Calculated properties

Compound; Space group; Case; Functional; Result; measured
RePtB2; R-3m; -; PBE; atomic volume 11 Å³ per atom; -
UFe2Si2; I4/mmm; -; r2SCAN; total magnetic moment per atom 0.4 μ_B/atom; -
stannite CuZn2GaS4; -; -; r2SCAN; atomic volume 19 Å³ per atom; volume 19.03 Å³/atom (299 K, diffraction)
In2MoS2; P-6m2; -; r2SCAN+rVV10; "density ρ 6.10 g/cm³; energy above the convex hull of competing phases 16 meV per atom; atomization energy per atom 4.07 eV atom⁻¹; total DOS at the Fermi energy 0.22 per eV per atom"; -
gamma′-TaCo3; -; -0.75% (110) biaxial strain; optB88-vdW; atomic volume 12 Å³ per atom; unstrained TaCo3 (Pm-3m): volume 12.36 Å³/atom (diffraction)
ordered Rb0.25Na0.75Br; Pm-3m; -; PBE+D4; atomic volume 32 Å³ per atom; -
LiTlGe; F-43m; -; r2SCAN; total magnetic moment per atom 0.0 μ_B/atom; -
fcc elemental silver; -; -; vdW-DF-cx; atomic volume 17 Å³ per atom; volume 16.87 Å³/atom (diffraction)